DFT results

RuZr₂Sc in Imm2, No. 44 was studied in r2SCAN meta-GGA, where its mean ε2 over 800–2500 nm (interband only, no Drude term) equals 37.

Pd₄Se in P-42₁c, No. 114 was studied in r2SCAN meta-GGA, where its hyperbolic bandwidth equals 0.00 eV, its C* (CIE L*C*h) equals 4, its L* colour parameter equals 75, its redness (a*) equals 4, its b* value equals 3 and its smallest principal plasma frequency ħω_p equals 2.30 eV.

Cu₂MgSc in Fm-3m, No. 225 was studied in r2SCAN meta-GGA, where its single-crystal elastic constant C11 equals 125 GPa, its single-crystal elastic constant C12 equals 69.2 GPa and its single-crystal elastic constant C44 equals 56.9 GPa.

CrSrLi₂N₃ in Pbca, No. 61 was studied in r2SCAN meta-GGA, where its electron effective mass equals 4.30 m0.

AlPO₄ in P2₁, No. 4 was studied in r2SCAN meta-GGA (remark: signs depend on the cell's orientation), where its r22 equals -0.08 pm/V and its r32 equals 0.00 pm/V.

Cs2HgPdCl6 in I4/mmm was studied in r²SCAN+SOC (remark: The undoped crystal's own electrons and holes change the coefficient by 10 μV/K or more up to 10¹⁸ per cm³ at 900 K, and the second set's often at heavier doping and lower temperature too. Those values hang on the gap, and on giving electrons and holes the same relaxation time. r2SCAN usually makes a gap too narrow. HSE06 gives these bands a gap of 2.15 eV), where its Seebeck coefficient along a at zero doping and T = 600 K equals -71 μV K⁻¹, its Seebeck coefficient along a at zero doping and T = 900 K equals -141 μV K⁻¹, its Seebeck tensor component Scc at 600 K without doping equals -70 μV K⁻¹ and its Seebeck tensor component Scc at 900 K without doping equals 109 μV K⁻¹.

Within Stillinger-Weber (force field), wurtzite HgSe in P6₃mc, No. 186 is found to have a volume of 28.2 Å³/atom. As measured, HgSe (F-43m) has a volume of 27.98 Å³/atom (diffraction).

NbOCl₃ in P4₂/mnm, No. 136 was studied in r²SCAN+rVV10, where its energy above the convex hull equals 5 meV/atom, its E_coh equals 4.69 eV per atom and its density ρ equals 3.17 g/cm³. As measured, NbOCl3 (P42/mnm) has a density of 3.05 g/cm³.

CoBiO₃ in Pnma, No. 62 was studied in r²SCAN+U, where its electron effective mass equals 7.10 m0.

rock-salt YN in Fm-3m (+1.5% biaxial strain in the (001) plane) was studied in HSE06 hybrid DFT, where its volume equals 14.9 Å³/atom. Experimentally, unstrained YN (Fm-3m) has a volume of 14.50 Å³/atom (diffraction).

Within DFT (PBEsol), Cu₃W₄ in P6/mmm, No. 191 is found to have a formation energy per atom of 0.29 eV per atom.

Ca2Pt2As in Immm was studied in r2SCAN meta-GGA, where its ε2^inter(0.5 eV) equals 10, its ε2^inter(0.75 eV) equals 7.6, its ε2^inter(1 eV) equals 7.0, its ε2^inter(1.25 eV) equals 10, its ε2^inter(1.5 eV) equals 17 and its ε2^inter(2 eV) equals 14.

In9Ga2Bi in P4/mmm was studied in r2SCAN meta-GGA, where its ε2^inter(0.5 eV) equals 207, its ε2^inter(0.75 eV) equals 96, its ε2^inter(1 eV) equals 49, its ε2^inter(1.25 eV) equals 35, its ε2^inter(1.5 eV) equals 29 and its ε2^inter(2 eV) equals 20.

Within r2SCAN meta-GGA, Te(As)-O(As) in B3 AlAs is found to have an E(d = 5.68 Å) − E(nearest pair) for q = +2 (lowest found) of -0.02 eV.

Within HSE06+SOC, holes in the valence band of AlCaLiN₂ in P2₁/c, No. 14 is found to have a Seebeck coefficient at 300 K and a carrier concentration of 1e+18 cm⁻³ of 650 μV K⁻¹, a Seebeck coefficient at 300 K and a carrier concentration of 1e+19 cm⁻³ of 452 μV K⁻¹, a Seebeck coefficient at 300 K and a carrier concentration of 1e+20 cm⁻³ of 262 μV K⁻¹ and a Seebeck coefficient at 300 K and a carrier concentration of 1e+21 cm⁻³ of 114 μV K⁻¹.

Hᵢ in Ca₂Ge₇O₁₆ in P-4b2, No. 117 (at the chemical potential limit most favorable to the defect) was studied in r²SCAN with HSE06 band edges, where its defect formation energy with EF halfway between the VBM and CBM equals 0.17 eV.